First-principles data

Q: What does r2SCAN meta-GGA give for the (101) surface of BaGe2 in Pnma (ending in Ge over BaGe3, from the bulk band edges)?
A: The surface ionization energy is 3.80 eV.

Task: estimate the r2SCAN meta-GGA result for Ge2 Nb1 Si4 W2 in Fmm2.
Answer: theoretical band gap 0.00 eV

Q: What does r²SCAN+U give for Ba7 Ca2 Cr2 Mn3 O20 in C2/m?
A: The elastic constant (C11) is 161 GPa, the elastic constant (C12) is 61.6 GPa, the elastic constant (C13) is 53.1 GPa, the elastic constant (C22) is 160 GPa, the elastic constant (C23) is 53.8 GPa and the elastic constant (C33) is 204 GPa.

Task: estimate the a hybrid's calculation of manganese's light (HSE06 ΔSCF on r²SCAN+U's structure, scaled to measurement) result for F5 Mg1 Sb1 in P2_1/c.
Answer: energy of Mn²⁺'s emission 2.14 eV

Q: What does r2SCAN meta-GGA give for CaCd(CO3)2 in R-3?
A: The volume is 11.9 Å³/atom.

Task: estimate the r2SCAN meta-GGA result for Ba1 O3 Pd1 in C2/m.
Answer: electrons per atom (filled shells, Ba 5p) 5.9, band centre from the valence band top (filled shells, Ba 5p) -10.95 eV, electrons per atom (filled shells, Pd 4d) 7.9, band centre from the valence band top (filled shells, Pd 4d) -3.92 eV, electrons per atom (filled shells, O 2p) 5.0 and band centre from the valence band top (filled shells, O 2p) -2.65 eV

Task: estimate the HSEsol result for the (10-10) surface of Fe1 Hf2 V3 in P6_3/mmc (4.4 Å thick).
Answer: theoretical band gap 0.00 eV

Q: What does r²SCAN+rVV10 give for Ba1 Cl3 H1 in P2_1/c?
A: The energy above hull is 41 meV/atom, the cohesive energy is 3.73 eV/atom and the density is 3.20 g/cm³.

Task: estimate the r²SCAN+U+rVV10 result for CoOF3 in C2/m.
Answer: electron density of states mass 31 m_e, effective density of conduction states at 300 K 4.3e+21 per cm³, distance to the next conduction band of its spin 0.05 eV, hole mass 14 m_e, hole mass within layers 9.3 m_e and hole density of states mass 18 m_e

Task: estimate the r2SCAN meta-GGA result for B1 Cu1 S2 in P2_1.
Answer: strongest infrared line 839 cm-1, strongest infrared line's intensity 890 km/mol, total infrared intensity 1627 km/mol and highest polar longitudinal frequency 902 cm-1

Task: estimate the r2SCAN meta-GGA result for ZrZnAg in I4mm.
Answer: theoretical band gap 0.00 eV

Task: estimate the r²SCAN + spin-orbit coupling result for holes in S4 Si1 Sn2 in P2_1/c.
Answer: Seebeck coefficient at 300 K (doping 1e+18 per cm³) 600 μV/K, Seebeck coefficient at 300 K (doping 1e+19 per cm³) 404 μV/K, Seebeck coefficient at 300 K (doping 1e+20 per cm³) 222 μV/K and Seebeck coefficient at 300 K (doping 1e+21 per cm³) 83 μV/K

Task: estimate the r2SCAN meta-GGA result for Cd3 Hg1 S2 Se2 in R3m.
Answer: lattice constant a 4.262 Å, lattice constant c 41.75 Å, density 5.764 g/cm³ and mean distance to the nearest neighbour 2.592 Å

Task: estimate the r2SCAN meta-GGA result for Au3Bi3Te5Se in Cm (remark: doubtful: the cells may differ in a second way, such as a distortion that only some of them made, so their differences needn't come from the stated change).
Answer: theoretical band gap 0.29 eV

Task: estimate the r2SCAN meta-GGA result for Ge4 Mg1 Pd3 Sr2 in P-4m2 (remark: metallic, and in good metals electrons carry most of the heat).
Answer: bulk over shear modulus 2.48, longitudinal sound speed 4.37 km/s, transverse sound speed 2.24 km/s, mean sound speed 2.50 km/s, Debye temperature 273 K and minimum lattice thermal conductivity 0.66 W/(m K)

Task: estimate the r2SCAN meta-GGA result for non-crystalline Ni25Zr75 (remark: a learned potential made the glass).
Answer: density 6.95 g/cm³